B2 VRu(110) surface [Pm-3m, no. 221], 16.8 Å thick film | r²SCAN+SOC | E_surf: 2.44 J/m²
UCl3F [C2/m] | r²SCAN+rVV10 | Bader volume averaged over U sites: 17.6 Å³ | Bader volume averaged over Cl sites: 27.8 Å³ | Bader volume averaged over F sites: 15.5 Å³
Ba2OSe [P4/nmm] | r²SCAN+rVV10 | band gap pressure coefficient: -55.2 meV/GPa | computed V(dE_g/dV): 2.44 eV | computed dE_g^dir/d ln V: 2.16 eV | bulk modulus −V(∂P/∂V): 44.1 GPa
rock-salt SnS(100) surface | r²SCAN+rVV10 | E_surf: 0.30 J/m²
Ba2LaPd4Sn3 [C222, no. 21], Ba-site Ca, 1 of 6 replaced | r²SCAN+SOC (remark: doubtful: it includes the strain energy of another functional's geometry) | substitution energy E_sub: 0.26 eV
cubic CsCdCl3, Cd-site Pb, 1 of 8 replaced | hybrid DFT (HSE06) | computed largest eigenvalue gap in the neighborhood of the Fermi level: 3.657 eV | computed gap between the highest occupied and lowest unoccupied levels: 3.657 eV [observed: undoped CsCdCl3 (P63/mmc): optical gap = 4.75 eV (optical absorption)]
MgZr2O5 [Cmcm], at 600 K | DFT (r2SCAN) | 50% thermal conductivity accumulation frequency at 100 nm grain size: 84 cm^-1 | 90% thermal conductivity accumulation frequency at 100 nm grain size: 360 cm^-1
La2Pd4CuSn3 [P-4m2, no. 115] | DFT (r2SCAN) | CIELAB lightness: 76 | CIE 1976 a* coordinate: -6 | b* coordinate in CIELAB colour space: 11 | chroma in the CIE L*a*b* colour space: 12
Sr2RhFeGe2 [P-4m2, no. 115], constrained to the Sr2RhFeSi2 lattice | PBEsol+DMFT | largest long-lived d-shell local moment in the paramagnetic state: 0.872 Bohr magnetons | largest instantaneous d-electron local moment: 1.936 Bohr magnetons | quasi-particle mass in units of the bare band mass: 1.478
MgZn2TeO6 [C2/c, no. 15] | DFT (r2SCAN) | EFG tensor eigenvalue Vzz for Mg: 2.97 ×10²¹ V/m² | EFG asymmetry parameter η at the Mg site: 0.15 | unsigned quadrupole coupling constant (QCC) of Mg: 14.3 MHz | highest-frequency Mg NQR line: 4.27 MHz | EFG tensor eigenvalue Vzz for Zn: 6.11 ×10²¹ V/m² | EFG asymmetry parameter η at the Zn site: 0.62
BeHg3Se2Te2 [Pmm2] | DFT-PBEsol | ΔHf: -0.23 eV per atom
Pb2HfOS3 [Immm, no. 71] | MACE-MPA-0 (machine-learned potential) | atomic volume: 22.4 Å³/atom
Rh6GaAl5 [Cmmm, no. 65] | DFT (r2SCAN) | Fermi-level density of states: 0.24 per eV per atom
CuHg2AlSeS3 [Cm] | PET-OMAD-S (machine-learned potential) | polycrystalline shear wave velocity: 1.832 km s⁻¹ | elastic Debye temperature θD: 218.5 K
MoSi3C4 [Fmm2, no. 42], Aem2 ordered phase | DFT (r2SCAN) | ΔHf: 0.08 eV per atom
CaZrTiIr2 [I-4m2, no. 119] | DFT (r2SCAN) | bare Drude plasma energy: 3.56 eV | lowest unscreened intraband plasma energy over electric-field directions: 3.17 eV | lowest plasmon energy: 10.92 eV | solar absorptance of an opaque sample: 51 % | VLT (10 nm film): 31 % | hyperbolic bandwidth: 0.00 eV